Computed values

BiTiRuO6 in P312 | r²SCAN | heat of formation: -1.9 eV per atom
YTi5 in P-62m | r²SCAN | largest sphere-integrated spin magnetic moment: 0.76 μ_B | average spin splitting within 1 eV below the valence band maximum: 0.020 eV | mean spin-splitting energy over the first 1 eV of the unoccupied bands: 0.023 eV
Co2ZnGa5 in P42/m | r²SCAN | N_3d(EF) of Co in states/(eV·Co atom): 0.48 | N_3d(EF) of Zn in states/(eV·Zn atom): 0.005 | N_4s(EF) of Ga in states/(eV·Ga atom): 0.014 | N_4p(EF) of Ga in states/(eV·Ga atom): 0.12
C15 LuAl2 | r²SCAN | computed band gap Eg: 0.0 eV [experiment: band gap = 0 eV (a metal, no gap)]